Computed values

r2SCAN+U run on K2FeGeSi2O9 (P-1, no. 2) (remark: the magnetic order is undecided) finished: total magnetic moment per atom = 0.3 μ_B/atom
r2SCAN with HSE06 band edges run on CaSi(BO3)2 (R-3, no. 148), Ge atom occupying a B lattice site finished: ZPL for capture of a valence-band hole (initial charge state -1) = 4.82 eV, reorganization energy for hole capture by the q = -1 defect = 1.71 eV, mean phonon energy E_ph for capture of a hole by the -1 charge state = 69 meV, classical barrier ΔE_b for non-radiative hole capture in the -1 charge state = 1.41 eV, luminescence band maximum for radiative capture of a hole by the defect with charge -1 = 3.11 eV, emission linewidth at 300 K for hole capture by the -1 charge state = 0.87 eV
r2SCAN+U run on SnVO4 (I41md, no. 109), 300 K finished: 50% quantile of the κ_L-weighted phonon frequency distribution for a 100 nm grain size = 124 cm-1, 90% quantile of the κ_L-weighted phonon frequency distribution for a 100 nm grain size = 313 cm-1
r2SCAN+rVV10 run on Nb2CuSi2 (Immm), (112) surface finished: E_vac − E_F = 4.6 eV
BEEF-vdW run on L12 TmPt3 finished: formation energy = -1.1 eV per atom [measured: formation enthalpy = -364 kJ/mol (by direct synthesis calorimetry)]
r2SCAN+rVV10 run on aluminum carbide (0001) (R-3m)/bismuth oxytelluride (112) (I4/mmm) interface finished: interfacial work of separation = 0.64 J m-2, shortest interfacial contact distance = 1.91 Å, interfacial dipole shift = -0.20 eV
r²SCAN run on germanium-I, P-P pair (P_Ge–P_Ge) finished: minimum computed energy of the pair at 4.01 Å relative to the pair at its shortest separation (total charge +2) = -0.40 eV, minimum computed energy of the pair at 4.71 Å relative to the pair at its shortest separation (total charge +2) = -0.48 eV, minimum computed energy of the pair at 5.68 Å relative to the pair at its shortest separation (total charge +2) = -0.49 eV
vdW-DF3-opt2 run on ordered Mg0.5Cd0.5Te (P4/mmm, no. 123) finished: wavenumber of the lowest-lying optical phonon at the Brillouin zone centre (negative if imaginary) = 38.61 cm-1